Calculated properties

| Crystal | Space group | Case | Functional | Remark | Result | experiment |
|---|---|---|---|---|---|---|
| CsCl-type USb | - | - | r²SCAN+rVV10 | - | cohesive energy (E_coh) 4.94 eV per atom; density of states at the Fermi level 0.24 per eV per atom; bare Sommerfeld coefficient 1.12 mJ/(mol K²); theoretical density 11.44 g/cm³; formation energy with SOC -0.543 eV per atom | USb (Fm-3m): cohesive energy = 930 kJ/mol (heats of formation), formation enthalpy = -138.1 kJ/mol, or -0.7155 eV/atom (298.15 K, National Bureau of Standards selected thermochemical value); USb (NaCl type, Fm-3m): density = 9.98 g/cm³ |
| Ba3Ni2Zn | Pnma | - | DFT-r2SCAN | - | energy above hull (E_hull) 129 meV per atom; cohesive energy (E_coh) 2.78 eV per atom; density of states at the Fermi level 0.57 per eV per atom; bare Sommerfeld coefficient 7.98 mJ/(mol K²); theoretical density 5.33 g/cm³ | - |
| TlBa2CuHgO5 | I4mm | - | DFT-r2SCAN | - | energy above hull (E_hull) 62 meV per atom; cohesive energy (E_coh) 4.03 eV per atom; density of states at the Fermi level 0.14 per eV per atom; bare Sommerfeld coefficient 3.4 mJ/(mol K²); theoretical density 7.75 g/cm³; formation energy with SOC -1.548 eV per atom | - |
| ScPdGa2 | Cmcm | - | DFT-r2SCAN | - | energy above hull (E_hull) 0.0 meV per atom; cohesive energy (E_coh) 4.24 eV per atom; density of states at the Fermi level 0.40 per eV per atom; bare Sommerfeld coefficient 3.76 mJ/(mol K²); theoretical density 7.19 g/cm³ | - |
| CaCrTi(PO4)3 | R3c | - | r²SCAN+U | - | S_vib(50 K) 18 J/(mol K); S_vib(100 K) 68 J/(mol K); S_vib(200 K) 184 J/(mol K); S_vib(298 K) 286 J/(mol K); S_vib(600 K) 527 J/(mol K); S_vib(1000 K) 734 J/(mol K) | - |
| zincblende Ge0.5Si0.5 | - | - | DFT-r2SCAN | - | heat capacity C_v at 50 K 4.3 J/(mol K); heat capacity C_v at 100 K 10.4 J/(mol K); heat capacity C_v at 200 K 18.2 J/(mol K); heat capacity C_v at 298 K 21.4 J/(mol K); heat capacity C_v at 600 K 24.0 J/(mol K); heat capacity C_v at 1000 K 24.6 J/(mol K) | - |
| SrRhO2 | Cmcm | - | DFT-r2SCAN | - | energy above hull (E_hull) 80 meV per atom; cohesive energy (E_coh) 5.09 eV per atom; density of states at the Fermi level 0.25 per eV per atom; bare Sommerfeld coefficient 2.36 mJ/(mol K²); theoretical density 6.11 g/cm³ | - |
| Sr2Al2O5 | P-1 | - | PET-MAD, harmonic, on a structure that the potential relaxed and DFT didn't | - | upper edge divided by lower edge of the lowest-frequency gap in the phonon spectrum computed with a machine-learning force field (1 without a gap) 1.03; ZPE (MLIP) 70.8 meV per atom; vibrational entropy at 298 K by a learned potential 177.3 J/(mol K) | - |
| Ca2Fe6P5 | I4/mmm | - | DFT-r2SCAN | - | energy above hull (E_hull) 44 meV per atom; cohesive energy (E_coh) 4.39 eV per atom; density of states at the Fermi level 0.35 per eV per atom; bare Sommerfeld coefficient 10.9 mJ/(mol K²); theoretical density 4.74 g/cm³ | - |
| MoCoSi | Pnma | - | r²SCAN, harmonic, at constant volume | - | C_V(298 K) from r2SCAN harmonic phonons 64.2 J/(mol K) | - |
| SrBr2·H2O | Pnma | - | DFT-r2SCAN | - | heat capacity C_v at 50 K 48.6 J/(mol K); heat capacity C_v at 100 K 79.2 J/(mol K); heat capacity C_v at 200 K 103.2 J/(mol K); heat capacity C_v at 298 K 112.8 J/(mol K); heat capacity C_v at 600 K 124.2 J/(mol K); heat capacity C_v at 1000 K 131.4 J/(mol K) | heat capacity = 28.9 cal/(mol K) for SrBr2(H2O)1 (276 to 370 K, mean over temperature range) |
| La5InGa4 | P4/mmm | - | DFT-r2SCAN | - | energy above hull (E_hull) 60 meV per atom; cohesive energy (E_coh) 3.97 eV per atom; density of states at the Fermi level 0.46 per eV per atom; bare Sommerfeld coefficient 10.8 mJ/(mol K²); theoretical density 6.54 g/cm³ | - |
| L10 NiZn | - | - | DFT-r2SCAN | - | energy above hull (E_hull) 0.0 meV per atom; cohesive energy (E_coh) 3.32 eV per atom; density of states at the Fermi level 0.27 per eV per atom; bare Sommerfeld coefficient 1.28 mJ/(mol K²); theoretical density 8.91 g/cm³ | - |
| L12 NbZn3 | Pm-3m | - | PBEsol+DMFT | - | Sommerfeld coefficient γ 3.632 mJ/(mol K²) | - |
| amorphous Se51Ge34As15 | - | - | r²SCAN+rVV10 | a learned potential made the glass | vibrational entropy at 300 K 4.73 k_B per atom; E_ZPE 28.0 meV per atom | - |
| Co4B6O13 | I-43m | - | r²SCAN+U | - | heat capacity C_v at 50 K 25 J/(mol K); heat capacity C_v at 100 K 97 J/(mol K); heat capacity C_v at 200 K 221 J/(mol K); heat capacity C_v at 298 K 317 J/(mol K); heat capacity C_v at 600 K 474 J/(mol K); heat capacity C_v at 1000 K 531 J/(mol K) | - |
| Zr3CoIr2Ga2Al | Amm2 | - | DFT-r2SCAN | - | energy above hull (E_hull) 17 meV per atom; cohesive energy (E_coh) 5.85 eV per atom; density of states at the Fermi level 0.47 per eV per atom; bare Sommerfeld coefficient 9.90 mJ/(mol K²); theoretical density 9.80 g/cm³; formation energy with SOC -0.814 eV per atom | - |
| La3Ag9Ga2 | Immm | - | DFT-r2SCAN | - | energy above hull (E_hull) 91 meV per atom; cohesive energy (E_coh) 3.35 eV per atom; density of states at the Fermi level 0.52 per eV per atom; bare Sommerfeld coefficient 17.1 mJ/(mol K²); theoretical density 8.32 g/cm³ | - |
| MoB | I41/amd | - | PBEsol+DMFT | - | Sommerfeld coefficient γ 1.634 mJ/(mol K²) | MoB (phase not stated): Sommerfeld coefficient = 2.32 mJ/(mol K²) |
| Hf3TiN | Pm-3m | - | PBEsol+DMFT | - | Sommerfeld coefficient γ 15.020 mJ/(mol K²) | - |
| Mg8AgAu2 | Immm | - | DFT-r2SCAN | - | energy above hull (E_hull) 39 meV per atom; cohesive energy (E_coh) 2.45 eV per atom; density of states at the Fermi level 0.32 per eV per atom; bare Sommerfeld coefficient 8.4 mJ/(mol K²); theoretical density 5.36 g/cm³; formation energy with SOC -0.334 eV per atom | - |
| SrO | P63/mmc | started as wurtzite | DFT-PBEsol | - | entropy at 298.15 K 54.12 J/(mol K) | SrO (Fm-3m): standard entropy = 54.4 J/(mol K) (298 K) |
| TaPt3Zn2 | P4/mmm | - | DFT-r2SCAN | - | energy above hull (E_hull) 11 meV per atom; cohesive energy (E_coh) 5.32 eV per atom; density of states at the Fermi level 0.34 per eV per atom; bare Sommerfeld coefficient 4.74 mJ/(mol K²); theoretical density 16.73 g/cm³; formation energy with SOC -0.640 eV per atom | - |
| MgNiP2O7 | C2 | - | r²SCAN+U | - | S_vib(50 K) 10 J/(mol K); S_vib(100 K) 40 J/(mol K); S_vib(200 K) 109 J/(mol K); S_vib(298 K) 172 J/(mol K); S_vib(600 K) 318 J/(mol K); S_vib(1000 K) 444 J/(mol K) | - |
| NiClF2 | R-3m | - | r²SCAN+U+rVV10 | - | energy above hull (E_hull) 277 meV per atom; density of states at the Fermi level 0.20 per eV per atom; bare Sommerfeld coefficient 1.92 mJ/(mol K²); theoretical density 3.34 g/cm³ | - |
| VMo2CrN4 | P3m1 | (11-20) surface, 4.2 Å film | PBEsol+DMFT | - | Sommerfeld coefficient γ 15.528 mJ/(mol K²) | - |
| Zr4Al3 | P6/mmm | - | DFT-r2SCAN | - | energy above hull (E_hull) 0.0 meV per atom; cohesive energy (E_coh) 5.30 eV per atom; density of states at the Fermi level 0.47 per eV per atom; bare Sommerfeld coefficient 7.70 mJ/(mol K²); theoretical density 5.36 g/cm³ | density = 5.372 g/cm³ (X-ray density) |
| LiPdPt6 | Fm-3m | - | DFT-r2SCAN | - | energy above hull (E_hull) 0.0 meV per atom; cohesive energy (E_coh) 5.23 eV per atom; density of states at the Fermi level 1.05 per eV per atom; bare Sommerfeld coefficient 19.76 mJ/(mol K²); theoretical density 18.1 g/cm³; formation energy with SOC -0.252 eV per atom | - |
| Sr3SeTe2 | P-3m1 | - | DFT-PBEsol | - | C_P(T = 300 K) 149.28 J/(mol K); entropy at 298.15 K 265.92 J/(mol K); n_avg (long-wavelength limit, mean over directions) 2.456; double refraction (n_e − n_o) -0.008 | - |
| YCo2Sn2 | P21/m | - | DFT-r2SCAN | - | energy above hull (E_hull) 179 meV per atom; cohesive energy (E_coh) 4.22 eV per atom; density of states at the Fermi level 0.62 per eV per atom; bare Sommerfeld coefficient 7.35 mJ/(mol K²); theoretical density 7.62 g/cm³; formation energy with SOC -0.204 eV per atom | - |
| SeBr2 | Fd-3m | - | r²SCAN+rVV10 | - | energy above hull (E_hull) 233 meV per atom; cohesive energy (E_coh) 1.78 eV per atom; density of states at the Fermi level 0.14 per eV per atom; bare Sommerfeld coefficient 0.96 mJ/(mol K²); theoretical density 1.89 g/cm³ | - |
| Ba2CuAu3Ge4 | P-4m2 | - | DFT-r2SCAN | - | energy above hull (E_hull) 35 meV per atom; cohesive energy (E_coh) 3.85 eV per atom; density of states at the Fermi level 0.40 per eV per atom; bare Sommerfeld coefficient 9.4 mJ/(mol K²); theoretical density 9.15 g/cm³; formation energy with SOC -0.485 eV per atom | - |